Computed values

r2SCAN run on monoclinic H4 Ta3 W1 [P2/m, No. 10] finished: volume = 9.9 Å³/atom
r2SCAN run on orthorhombic Ge1 Pd1 Ti1 [Pnma, No. 62] finished: formation energy = -0.73 eV/atom
r2SCAN run on tetragonal Be1 Li2 S4 Sn1 [I-4, No. 82] finished: magnetic moment = 0.00 μB/atom
r2SCAN run on LuCd2Al [Fm-3m] finished: volume = 21.0 Å³/atom
PBEsol run on hexagonal Cd1 Zn1 Zr1 [P6₃/mmc, No. 194] finished: density = 8.07 g/cm³, states at Fermi level = 0.76 per eV per atom
HSE06 run on RbSbO2F2 [P4/mbm] finished: formation energy = -2.09 eV/atom
PBE run on TaNbB2 [P-6m2], on the lattice of TaNbC2 finished: density of states within about 0.2 eV of the Fermi level = 0.177 states/eV per atom, mean Fermi velocity = 4.383 10⁵ m/s
r²SCAN+U run on rhombohedral Co1 O7 V2 [R-3, No. 148] finished: formation energy = -1.80 eV/atom
PBE+D3 run on wurtzite AlN [P63mc], -0.75% uniaxial strain along [11-20] finished: energy relative to the unstrained cell = 0.610 meV/atom, uniaxial stress, positive in tension = -2.506 GPa
r2SCAN run on cubic lanthanum cobaltate, at 3 GPa finished: largest spin moment on one atom = 0.001 μB
r2SCAN run on tetragonal As2 Cu2 Y1 [P4/nmm, No. 129] finished: formation energy = -0.58 eV/atom
PBE run on rock-salt LaS [Fm-3m] finished: density of states within about 0.2 eV of the Fermi level = 0.585 states/eV per atom, mean Fermi velocity = 6.902 10⁵ m/s, shear modulus (Hill average) = 40.56 GPa, Young's modulus (Hill average) = 104.4 GPa, elastic constant C11 = 196.0 GPa, elastic constant C12 = 24.58 GPa
r2SCAN run on triclinic Al2 Fe1 Ni3 Si2 [P1, No. 1] finished: density = 6.20 g/cm³, energy above competing phases = 42 meV/atom, cohesive energy = 4.88 eV/atom, states at Fermi level = 0.26 per eV per atom
HSE06 run on Ba2BiTaO6 [R-3] finished: calculated band gap = 3.62 eV [experiment: Ba2BiTaO6 (R-3): band gap = 3.2 eV (film, 40 nm, optical absorption)]
LDA run on rhombohedral C1 Si1 Sn2 [R3m, No. 160], (11-20) face, 3.8 Å film finished: calculated band gap = 0.27 eV
r²SCAN+rVV10 run on tetragonal As2 Cs5 K1 [P4/mmm, No. 123] finished: magnetic moment = 0.00 μB/atom
PBEsol run on orthorhombic Cl2 H4 Li1 N1 [Pna2₁, No. 33] finished: density = 1.31 g/cm³
r²SCAN, of the electrons alone, at long wavelengths run on rhombohedral Lu1 O2 Rb1 [R-3m, No. 166] finished: refractive index = 1.881, birefringence = 0.102
r2SCAN run on CsTaTe3 [P63/mmc] finished: density = 6.19 g/cm³, cohesive energy = 3.84 eV/atom, states at Fermi level = 0.35 per eV per atom
rev-vdW-DF2 run on hexagonal boron monophosphide (BP) [P-6m2, No. 187], atomically thin sheet, 4 layers finished: cleavage energy = 0.39 J/m2
PBEsol run on tetragonal Cu2 Hg1 Ni1 [P4/mmm, No. 123] finished: elastic Debye temperature = 309.5 K
PBE+D3(BJ) run on Janus SnSSe, atomically thin sheet, 1 layer finished: cleavage energy = 0.34 J/m2
HSE06 run on tetragonal Br1 Cs1 I1 [I4/mmm, No. 139] finished: calculated least direct gap = 2.92 eV
r²SCAN+rVV10 run on rhombohedral I1 Sn1 Y1 [R-3m, No. 166] finished: volume = 32.6 Å³/atom
r2SCAN run on monoclinic Ca3 Er1 Ga2 [P2₁/m, No. 11] finished: volume = 27.7 Å³/atom
r2SCAN run on WB2O6 [C2/c] finished: volume = 12.4 Å³/atom
a learned potential, harmonic, on a structure that the potential relaxed and DFT didn't run on orthorhombic K2 O3 Rb2 [Pmmm, No. 47] finished: lowest optical phonon at Γ (negative if imaginary) by a learned potential = 46 cm⁻¹, highest phonon at Γ without the LO shift by a learned potential = 821 cm⁻¹, lowest phonon among the waves that double the cell (negative if imaginary) by a learned potential = -44 cm⁻¹, most imaginary phonon (negative, or 0 if there is none) by a learned potential = -44 cm⁻¹, top of the phonon spectrum by a learned potential = 824 cm⁻¹
PBE run on monoclinic In1 N3 Sc2 [C2/m, No. 12] finished: static dielectric constant = 51.9
PBE+D3(BJ) run on trigonal Ga6 In2 S3 Se5 [P3m1, No. 156], -2.25% biaxial strain in the (0001) plane, other dimensions held finished: calculated band gap = 0.97 eV
r²SCAN+rVV10 run on tetragonal La1 S1 Sb1 [I4/mmm, No. 139], (110) face finished: surface energy = 0.76 J/m2
r2SCAN run on Th5P6 [C2/m] finished: density = 7.33 g/cm³, cohesive energy = 6.06 eV/atom, states at Fermi level = 0.43 per eV per atom
r²SCAN+rVV10 run on trigonal Ba3 O9 Sc2 W1 [P-3m1, No. 164] finished: density = 6.63 g/cm³, energy above competing phases = -48 meV/atom, cohesive energy = 6.67 eV/atom